Q: What does r2SCAN meta-GGA give for Mn3Ga2O8 (space group No. 12)?
A: The K0 is 134 GPa.

Task: estimate the r2SCAN meta-GGA result for SrMgP3O2N5 (space group No. 14).
Answer: shear modulus 65.8 GPa, elastic modulus 165 GPa, negative ratio of transverse to axial strain 0.25, ρ_calc 3.61 g/cm³, bulk modulus (K) 105 GPa and Ranganathan–Ostoja-Starzewski anisotropy index 0.96

Task: estimate the r2SCAN+rVV10 result for Ge3Se4 (space group No. 166).
Answer: E_exf per unit area 21.8 meV/Å² and exfoliation energy excluding the vdW contribution 5.82 meV/Å²

Task: estimate the r2SCAN meta-GGA result for AgMg3S4 (space group No. 221).
Answer: silver 4d density of states at the Fermi energy per eV per silver atom 0.27 and sulfur 3p density of states at the Fermi energy per eV per sulfur atom 0.20

Q: What does r2SCAN meta-GGA give for TiNbMoCo (space group No. 216)?
A: The real permittivity ε′ at 633 nm is 10 and the imaginary part of the dielectric constant at a wavelength of 633 nm is 36.

Q: What does r2SCAN meta-GGA give for Nb5Pd4P4 (space group I4/m)?
A: The K0 is 202 GPa.

Task: estimate the r2SCAN meta-GGA result for La3NiPt2In3 (space group P-62m).
Answer: energy below which phonons contribute half of the electrical resistivity at 77 K 9.6 meV

Task: estimate the DFT (PBEsol) result for tetragonal BaTiO3.
Answer: volume 12.8 Å³/atom
Experimentally, it has a volume of 12.86 Å³/atom (diffraction).